We ran r2SCAN+rVV10 on La3SnS2 in Immm and found that its centre of gravity of the occupied Sn 5p states with respect to the Fermi energy is -1.46 eV, its per-atom electron population of the occupied S(3p) states is 4.6 and its centre of gravity of the occupied S 3p states with respect to the Fermi energy is -4.28 eV.

We ran r2SCAN meta-GGA on Fe2Co5Ge in Pbam and found that its PDOS(E_F) of iron 3d orbitals per eV per atom of Fe is 0.28, its PDOS(E_F) of cobalt 3d orbitals per eV per atom of Co is 0.64, its PDOS(E_F) of germanium 4s orbitals per eV per atom of Ge is 0.050 and its PDOS(E_F) of germanium 4p orbitals per eV per atom of Ge is 0.21.

As measured, Ti3Ga (P63/mmc) has a volume of 16.54 Å³/atom (diffraction). We ran r2SCAN meta-GGA on Ti3Ga in I4/mmm and found that its volume per atom is 16 Å^3/atom.

When monoclinic Bi4GeS7 in Cm is calculated with r2SCAN with spin–orbit coupling (remark: The undoped crystal's own electrons and holes change the coefficient by 10 μV/K or more up to 10¹⁹ per cm³ at 600 K and up to 10²⁰ at 900 K, and the second set's often at heavier doping and lower temperature too. Those values, of which some even have their sign reversed, hang on the gap, and on giving electrons and holes the same relaxation time. r2SCAN usually makes a gap too narrow. HSE06 gives these bands a gap of 0.56 eV), the ratio of electrical conductivity to relaxation time along the highest-conductivity axis at 300 K without doping is 0.0063 ×10¹⁸ per Ω m s, the ratio of electrical conductivity to relaxation time along the highest-conductivity axis at 600 K without doping is 0.44 ×10¹⁸ per Ω m s, the ratio of electrical conductivity to relaxation time along the highest-conductivity axis at 900 K without doping is 2.1 ×10¹⁸ per Ω m s, the σ_2/τ (undoped, 300 K) is 0.0044 ×10¹⁸ per Ω m s, the σ_2/τ (undoped, 600 K) is 0.29 ×10¹⁸ per Ω m s and the σ_2/τ (undoped, 900 K) is 1.3 ×10¹⁸ per Ω m s.

We ran r2SCAN+rVV10 on rhombohedral CdAlBiTe in R3m (at 600 K) and found that its grain-interior phonon thermal conductivity parallel to a at 100 nm grain size is 1.7 W/m-K, its phonon thermal conductivity in the b direction inside one 100 nm grain is 1.7 W/m-K and its lattice contribution to the thermal conductivity along c within one grain of size 100 nm is 1.3 W/m-K.

As measured, SiC (6H, P63mc) at ambient pressure has a band gap of 2.86 eV (300 K). We ran HSE06+D3(BJ) on SiC in Cmmm (at 6 GPa) and found that its computed E_g is 0.0 eV.

When monoclinic Rb2H2Te in C2/c is calculated with r2SCAN+rVV10, the mean Bader charge on rubidium atoms is 0.77 e, the mean Bader charge on hydrogen atoms is -0.03 e and the mean Bader charge on tellurium atoms is -1.48 e.

When A15 Ta3Au in Pm-3n (-2% biaxial strain in the (111) plane) is calculated with DFT-LDA, the density of states N(E) averaged over approximately E_F ± 0.2 eV is 1.391 states/eV per atom.

We ran r2SCAN+rVV10 with HSE06 band edges on a phosphorus-on-arsenic substitution (P_As) in tetragonal BaGe2As2 in P42mc (in the growth that favours it most) and found that its defect formation energy at mid-gap is 0.06 eV.

When a ZnSe(110)/NdOBr(001) stack, coincidence cell 2 is calculated with r2SCAN+rVV10 with HSE06 band edges (remark: 4f levels left out), the barrier height for holes going from ZnSe to NdOBr is 1.58 eV and the barrier height for electrons going from NdOBr to ZnSe is -1.58 eV.

We ran r2SCAN+rVV10 on the Hf3Ge2(100)/TiSi2(010) [Cmcm] interface and found that its separation work is 3.82 J m-2, its minimum distance across the interface d_min is 2.49 Å and its contact potential difference Φ(Hf3Ge2) − Φ(TiSi2) is -0.258 eV.

We ran r2SCAN meta-GGA on trigonal TiPd2Zn2In in P-3m1 and found that its per-atom electron population of the occupied In(5s) states is 1.3, its centre of gravity of the occupied In 5s states with respect to the Fermi energy is -6.10 eV, its per-atom electron population of the occupied In(5p) states is 2.8 and its centre of gravity of the occupied In 5p states with respect to the Fermi energy is -3.11 eV.